DFT results

Formula  Symmetry  Theory  Atomic volume [Å^3/atom]  experimental value
double perovskite Cs2TlAgBr6  -  HSEsol  33.4  -
Ga2TiO5  C2/c  DFT (r2SCAN)  10.1  -
ZnTeO3  Pnma  r2SCAN+rVV10  12.0  ZnTeO3 (Pbca): volume = 14.46 Å³/atom (diffraction)
Li<sub>3</sub>In<sub>3</sub>Sn<sub>5</sub>  R3m  r2SCAN+rVV10  26.9  -